* Sr₂MgIn (Cmcm): r²SCAN G-modulus 17.4 GPa, E-modulus 43.1 GPa, Poisson's ratio ν 0.24, theoretical density 3.75 g/cm³, bulk modulus under hydrostatic loading 27.2 GPa, A^U 0.95
* ZrMoN (P4/nmm): LDA G-modulus 150 GPa, E-modulus 380 GPa
* Co₂P₂O₇ (P1̄): r2SCAN+U G-modulus 57.6 GPa, E-modulus 152 GPa, Poisson's ratio ν 0.32, theoretical density 4.07 g/cm³, bulk modulus under hydrostatic loading 138 GPa, A^U 0.99
* WMo (C2/m): r²SCAN G-modulus 144 GPa, E-modulus 371 GPa, Poisson's ratio ν 0.29, theoretical density 14.7 g/cm³, bulk modulus under hydrostatic loading 296 GPa, A^U 0.10
* Mg₂SiO₄ (Cmc2₁): r²SCAN G-modulus 103 GPa, E-modulus 261 GPa; vs measured: Mg2SiO4 (Pnma): shear modulus 81.6 GPa (300 K, isotropic average); Mg2SiO4 (orthorhombic, Pnma): Young's modulus 201 GPa (293 K, polycrystal average from single-crystal data)
* AgIn5S8 (F-43m): r²SCAN G-modulus 22.3 GPa, E-modulus 60.6 GPa, Poisson's ratio ν 0.36, theoretical density 4.84 g/cm³, bulk modulus under hydrostatic loading 72.6 GPa, A^U 1.8; vs measured: AgIn5S8 (spinel, Fd-3m): density 4.85 g/cm³ (experimental, not X-ray)
* Co₂Al₉ (P2₁/c): r²SCAN G-modulus 83 GPa, E-modulus 201 GPa
* V₅Ge₃ (P6₃/mcm): r²SCAN G-modulus 89 GPa, E-modulus 216 GPa
* FeCoP₂ (Pmc2₁): r²SCAN G-modulus 142 GPa, E-modulus 346 GPa, Poisson's ratio ν 0.22, theoretical density 6.54 g/cm³, bulk modulus under hydrostatic loading 206 GPa, A^U 0.09
* AuS (C2/m), without spin polarization: r2SCAN+rVV10 G-modulus 12.9 GPa, E-modulus 34.4 GPa
* Mg3Te2Se (Cc): r²SCAN G-modulus 15 GPa, E-modulus 40 GPa
* BiMgMn₂O₆ (R3): r2SCAN+U G-modulus 40.6 GPa, E-modulus 112 GPa, Poisson's ratio ν 0.38, theoretical density 6.69 g/cm³, bulk modulus under hydrostatic loading 157 GPa, A^U 4.4
* Zr₅O₂N (C2/c): r²SCAN G-modulus 110 GPa, E-modulus 275 GPa
* Sc2MgNb (Cmmm): r²SCAN G-modulus 27.1 GPa, E-modulus 71.4 GPa, Poisson's ratio ν 0.32, theoretical density 3.92 g/cm³, bulk modulus under hydrostatic loading 64.7 GPa, A^U 3.8
* Zr₂Cu (C2/m): r²SCAN G-modulus 31.2 GPa, E-modulus 85.6 GPa, Poisson's ratio ν 0.37, theoretical density 6.99 g/cm³, bulk modulus under hydrostatic loading 108 GPa, A^U 2.2
* Cu11ZnGa4 (Cm): r²SCAN G-modulus 51 GPa, E-modulus 136 GPa
* Ca₃Au (Pnma): r²SCAN G-modulus 11 GPa, E-modulus 28 GPa
* PdIn₃ (Cmcm): r²SCAN G-modulus 25 GPa, E-modulus 67 GPa
* Ni₆SnSe₂ (I4mm): r²SCAN G-modulus 54.9 GPa, E-modulus 144 GPa, Poisson's ratio ν 0.31, theoretical density 8.37 g/cm³, bulk modulus under hydrostatic loading 129 GPa, A^U 0.03
* Ir₂Al₈Si (C2/m): r²SCAN G-modulus 83.5 GPa, E-modulus 209 GPa, Poisson's ratio ν 0.25, theoretical density 6.20 g/cm³, bulk modulus under hydrostatic loading 137 GPa, A^U 0.20
* AgMg₂GaSe₄ (Pmn2₁): r²SCAN G-modulus 17 GPa, E-modulus 47 GPa
* Ca₂AgZn₄Ge₃ (P4̄m2): r²SCAN G-modulus 36.5 GPa, E-modulus 93.4 GPa, Poisson's ratio ν 0.28, theoretical density 5.83 g/cm³, bulk modulus under hydrostatic loading 70.3 GPa, A^U 0.14
* Ti₃O₄ (Fmm2): r2SCAN+U G-modulus 110 GPa, E-modulus 277 GPa, Poisson's ratio ν 0.26, theoretical density 4.70 g/cm³, bulk modulus under hydrostatic loading 191 GPa, A^U 1.2
* Sr₄RhTaO₈ (Cmmm): r²SCAN G-modulus 76.5 GPa, E-modulus 195 GPa, Poisson's ratio ν 0.27, theoretical density 6.42 g/cm³, bulk modulus under hydrostatic loading 142 GPa, A^U 0.52
* Ni₃InSn₂ (P6/mmm): r²SCAN G-modulus 59.1 GPa, E-modulus 153 GPa, Poisson's ratio ν 0.30, theoretical density 8.60 g/cm³, bulk modulus under hydrostatic loading 125 GPa, A^U 0.17
* rhombohedral Sb2Te3 (R-3m): r2SCAN+rVV10 G-modulus 20 GPa, E-modulus 50 GPa; vs measured: shear modulus 18 GPa (polycrystal, 300 K, resonant ultrasound), Young's modulus 45 GPa (polycrystal, 300 K, resonant ultrasound)
* CuPt₂Se₆ (P3̄1m): r2SCAN+D4 G-modulus 28 GPa, E-modulus 73 GPa
* Y₆ZnS₅ (C2/m): r²SCAN G-modulus 53.8 GPa, E-modulus 133 GPa, Poisson's ratio ν 0.24, theoretical density 4.81 g/cm³, bulk modulus under hydrostatic loading 85.4 GPa, A^U 0.86
* sulvanite Cu₃VS₄: r²SCAN G-modulus 28 GPa, E-modulus 70 GPa
* LiNb7O12 (P21/c): r²SCAN G-modulus 60 GPa, E-modulus 160 GPa
* BaCuP (P6₃/mmc): r²SCAN G-modulus 40.6 GPa, E-modulus 100 GPa, Poisson's ratio ν 0.24, theoretical density 5.51 g/cm³, bulk modulus under hydrostatic loading 63.5 GPa, A^U 0.06
* W₂RuIr₉ (P4/mmm): r²SCAN G-modulus 230 GPa, E-modulus 566 GPa, Poisson's ratio ν 0.23, theoretical density 21.2 g/cm³, bulk modulus under hydrostatic loading 353 GPa, A^U 0.19